compound; symmetry; case; functional; calculated band gap Eg [eV]; observed
Al2InSb3; P1; under uniaxial strain of +3% in the [001] direction; r²SCAN0; 2.16; -
Mg2O6SiTi; R3; -; GW (G₀W₀@PBEsol); 5.97; -
C6H16NBr; P21; -; r²SCAN+rVV10; 5.67; -
N2OTi2; Cmc21; -3% uniaxial deformation along [001], cell otherwise fixed; rVV10; 2.15; -
ScNiSb; F-43m; on the lattice of YNiSb; PBE; 0.25; unstrained ScNiSb (F-43m): band gap = 0.38 eV (Arrhenius fit of resistivity)
Pb2TiSnO6; I4mm; +2% uniaxial strain along [100], other dimensions held; LAK; 3.09; -
BNbO4; I41/a; -; r2SCAN; 2.92; -
GaAl11O17; P63/mmc; -; HSE06; 5.62; -